- Rb₂C₆O₄Br₂·2H₂O (#14): r2SCAN+rVV10 gap slope with pressure -63.4 meV/GPa, calculated gap slope with log volume 1.27 eV, calculated least direct gap slope with log volume 1.18 eV, hydrostatic bulk modulus 20.0 GPa
- AuNaO₂ (#63): r2SCAN + spin-orbit coupling undoped Seebeck coefficient (900 K) -461 μV/K
- MnHo₆Te₂ (#189): r2SCAN+rVV10 field gradient Vzz (Mn) 2.40 ×10²¹ V/m², field gradient's asymmetry (Mn) 0.00, quadrupole coupling size (Mn) 19.1 MHz, highest NQR line (Mn) 5.74 MHz, field gradient Vzz (Te) -4.40 ×10²¹ V/m², field gradient's asymmetry (Te) 0.00
- YU2N2S3 (I4/mmm): r2SCAN site moments (U) 1.31 μB, site moments (N) -0.14 μB
- Au₆Ni (#12): r2SCAN formation energy 0.08 eV per atom
- Sn₂Mg₆Ge (#71): r2SCAN rms displacement along one axis at 0 K (Mg) 0.062 Å, rms displacement along one axis at 0 K (Sn) 0.039 Å, rms displacement along one axis at 0 K (Ge) 0.044 Å
- SmCsS₂ (#166), (0001)-oriented surface, terminated by half a layer of Cs over S, from the bulk band edges: HSE06 (remark: 4f levels left out) surface ionization energy 2.44 eV
- MgRh2PdB (P4/mmm): r2SCAN resistivity times mean free path along worst axis 14.9 ×10⁻¹⁶ Ω m², spin polarisation of current -27 %
- Sc2SiGe (Amm2): N12-SX calculated band gap 0.00 eV
- MgInVO4 (P4122): r2SCAN+U electron effective mass 0.49 electron masses
- Mg2Cd4ZnSe7 (R3m), neutral Se vacancy (site 4 of 7), 42-atom cell, from the pure elements: HSE06 (remark: doubtful: it includes the strain energy of another functional's geometry) formation energy 3.13 eV
- CrTa₅ (#12), (100)-oriented surface, film thickness 9.7 Å: r2SCAN surface energy 2.56 J/m²
- BaSn(PO4)2 (C2/m), N on O's site, site 8j at 0.02 0.26 0.31, in the growth that favours it most: r2SCAN with HSE06 band edges formation energy with Fermi level at valence band top (charge +2) 1.74 eV, formation energy with Fermi level at valence band top (charge 0) 2.67 eV, formation energy with Fermi level at valence band top (charge -1) 5.35 eV
- PuBa₃O₆ (#14): r2SCAN+U calculated least direct gap 1.48 eV, calculated band gap with spin-orbit coupling 1.35 eV
- Sn₂PdTi₆ (#189): r2SCAN largest spin moment within a sphere 0.93 μB
- ZnY₂GeO₆ (#2): r2SCAN volume 12.3 Å³ per atom
- V₂TaO₆ (#1): derived from displacements and Berry phases for the dielectric response (r2SCAN+U) mean frequency of the polar vibrations 318 cm⁻¹
- In₅FeY (#123), neutral boron interstitial (Bᵢ), 28-atom supercell, referenced to the pure elements: PET-OMat-S (machine-learned potential) formation energy 1.67 eV
- Fm-3m Al(111) on C2/m Y2Si2O7(010), fit 3: r2SCAN+rVV10 shortest distance across 1.81 Å, interface dipole 2.12 eV
- GaAg₂PdSc₄ (#166): r2SCAN bulk modulus 96 GPa
- YbK₃At₆ (#5): r2SCAN+rVV10 states at the Fermi level 0.39 per eV per atom
- GaLiO₂ (#141): HSE06 calculated least direct gap 5.65 eV, density 5.22 g/cm³, energy above competing phases 83 meV/atom; vs measured: GaLiO2 (Pna21): optical gap 5.6 eV (at an unstated temperature, on a sample made by ion exchange); GaLiO2 (phase not stated): density 4187 kg/m³ (single crystal, orthorhombic 2mm)
- ThUC2 (R-3m): r2SCAN (remark: the magnetic order is undecided) largest atomic moment 0.33 μB, magnetisation 0.00 T, size of the spin polarisation at Fermi level 0.00 %, lead of parallel spins over the best other order -3 meV per magnetic atom
- FeCoLi₄S₄ (#111): r2SCAN volume 16.6 Å³ per atom